First-principles data

When C16H16CuN2S4 (space group P21/c) is calculated with r2SCAN+rVV10, the magnetization is 0.027 T. When the BiScO3/KNbO3 heterojunction on KNbO3(001) is calculated with a dielectric-dependent hybrid with spin–orbit coupling, the valence band offset Ev(BiScO3) − Ev(KNbO3) is 0.596 eV, the theoretical Eg(BiScO3) is 3.518 eV and the theoretical Eg(KNbO3) is 2.889 eV. We ran r2SCAN+rVV10 on ordered Mg0.5Hg0.5Se (space group No. 156) and found that its max. phonon frequency is 308 cm-1, its highest long-wavelength LO phonon frequency ωLO is 308 cm-1, its mean vibrational frequency is 145 cm-1, its Debye temp. (from avg. phonon frequency) is 278 K, its largest gap in the vibrational density of states (VDOS) is 81 cm-1 and its zero-point vibrational energy is 26.9 meV per atom. When Y2MnC2 (space group No. 62) is calculated with r²SCAN, the incompressibility is 113 GPa. When calcium tartrate (space group No. 20) (temp. 300 K) is calculated with r²SCAN, the wavenumber below which vibrational modes carry 50% of the heat current is 64 cm-1. When NiRh6Zn (space group No. 12) is calculated with r²SCAN, the magnetization is 0.19 T and the spin polarisation at the Fermi level is -23 %. When VIr (P4/mmm) is measured, the volume is 13.79 Å³/atom (diffraction). We ran r²SCAN on VIr (space group P21/m) and found that its cell volume per atom is 13.7 Å^3/atom. We ran r²SCAN on Ru2VO6 (space group No. 113) and found that its density of states within about 0.4 eV of the Fermi energy is 0.476 states/eV per atom. When Sc2Zr3Zn2 (space group No. 160) is calculated with r²SCAN, the imaginary dielectric function ε2 (interband only) at 0.5 eV is 89, the imaginary dielectric function ε2 (interband only) at 0.75 eV is 48, the imaginary dielectric function ε2 (interband only) at 1 eV is 44, the imaginary dielectric function ε2 (interband only) at 1.25 eV is 31, the imaginary dielectric function ε2 (interband only) at 1.5 eV is 33 and the imaginary dielectric function ε2 (interband only) at 2 eV is 29. When n-type carriers in InGaSnF6 (space group No. 156) is calculated with r2SCAN with spin–orbit coupling, the Seebeck coefficient at 300 K and a carrier concentration of 1e+18 cm⁻³ is -455 μV K⁻¹, the Seebeck coefficient at 300 K and a carrier concentration of 1e+19 cm⁻³ is -262 μV K⁻¹, the Seebeck coefficient at 300 K and a carrier concentration of 1e+20 cm⁻³ is -110 μV K⁻¹ and the Seebeck coefficient at 300 K and a carrier concentration of 1e+21 cm⁻³ is -43 μV K⁻¹. We ran r²SCAN on Sr2MoH2 (space group No. 69) and found that its D_calc is 3.814 g/cm³, its avg. NN distance rNN is 2.687 Å and its mean nearest-neighbour (NN) distance of molybdenum for a coordination number of 20 is 3.920 Å. When a missing oxygen atom (VO) in kermesite (antimony oxysulfide) (2i site at (0.07, 0.91, 0.07)) is calculated with HSE06 (remark: further charges may be stable), the (2+/0) charge transition level above the VBM is 1.84 eV and the (2+/0) charge transition level below the CBM is 0.12 eV.